Calculated properties

Q: What does r²SCAN give for PtNi8Sc3 (R3m, No. 160)?
A: The formation energy from the elements is -0.5 eV atom⁻¹.

Task: estimate the MS2 result for α-BeH2 (Ibam).
Answer: formation energy from the elements -0.2 eV atom⁻¹
In experiments on BeH2 (phase not stated), the formation enthalpy is -19 kJ/mol (298 K).

Q: What does SevenNet-0 (machine-learned potential) give for Pt2Sn2VTe10 (P-3m1, No. 164) (remark: doubtful: it includes the strain energy of another functional's geometry)?
A: The formation energy from the elements is -0.3 eV atom⁻¹.

Q: What does r²SCAN give for Au2PdLa8 (C2/m, No. 12)?
A: The formation energy from the elements is -0.5 eV atom⁻¹.

Q: What does r²SCAN give for AgC2N5 (P21/c, No. 14)?
A: The formation energy from the elements is 0.5 eV atom⁻¹.

Q: What does LAK give for LaMnO3 (lanthanum manganite) (Pm-3m, No. 221)?
A: The formation energy from the elements is -3.1 eV atom⁻¹.
Experimentally, LaMnO3 (Pnma) has a formation enthalpy of -1425 kJ/mol (298.15 K, experimental standard enthalpy).

Task: estimate the BEEF-vdW result for Ru2USi2 (I4/mmm, No. 139).
Answer: formation energy from the elements -0.7 eV atom⁻¹

Q: What does r²SCAN give for AlNiGe2 (Cmmm, No. 65)?
A: The formation energy from the elements is -0.3 eV atom⁻¹.

Q: What does r²SCAN give for ZnNi4B (Immm, No. 71)?
A: The formation energy from the elements is -0.2 eV atom⁻¹.

Q: What does r²SCAN give for InHg2KSe4 (I222, No. 23)?
A: The formation energy from the elements is -0.7 eV atom⁻¹.

Q: What does DFT-LDA give for BiCsTe2 (R3m, No. 160)?
A: The formation energy from the elements is -0.6 eV atom⁻¹.

Q: What does r²SCAN give for CuPd6Ni8 (P-1, No. 2)?
A: The formation energy from the elements is 0.0 eV atom⁻¹.

Task: estimate the r²SCAN result for In3Ga4P7 (R3m).
Answer: formation energy from the elements -0.4 eV atom⁻¹

Q: What does r²SCAN give for PdMn5 (Pmmm, No. 47) (remark: doubtful: a missing or small moment may come from starting with too little spin, or none)?
A: The formation energy from the elements is 0.5 eV atom⁻¹.

Task: estimate the r2SCAN+rVV10 result for RhSr4 (Cmmm, No. 65).
Answer: formation energy from the elements -0.1 eV atom⁻¹

Q: What does DFT-LDA give for In4Ag2Sc (P4/mmm, No. 123)?
A: The formation energy from the elements is -0.2 eV atom⁻¹.

Task: estimate the r2SCAN+rVV10 result for La5SrSe6 (C2/m, No. 12).
Answer: formation energy from the elements -2.3 eV atom⁻¹

Q: What does r²SCAN give for HoPmCe2N4 (P2/m, No. 10)?
A: The formation energy from the elements is -1.8 eV atom⁻¹.

Q: What does r2SCAN-L give for YZrCu2Ga2 (P-6m2)?
A: The formation energy from the elements is -0.5 eV atom⁻¹.

Task: estimate the SevenNet-0 (machine-learned potential) result for ordered Mg0.5Zn0.5SnAs2 (Ama2, No. 40).
Answer: formation energy from the elements -0.2 eV atom⁻¹

Task: estimate the r2SCAN+rVV10 result for CuErLi2Br6 (C2, No. 5).
Answer: formation energy from the elements -1.6 eV atom⁻¹

Task: estimate the r²SCAN result for FeB3 (P-6m2).
Answer: formation energy from the elements -0.1 eV atom⁻¹

Task: estimate the r²SCAN result for BaRu2BiP (I4mm).
Answer: formation energy from the elements -0.6 eV atom⁻¹

Task: estimate the RPBE result for orthorhombic Ba2SiO4 (Pnma).
Answer: formation energy from the elements -2.8 eV atom⁻¹
Measurements on it find a formation enthalpy of -3.3874 eV/atom (298 K).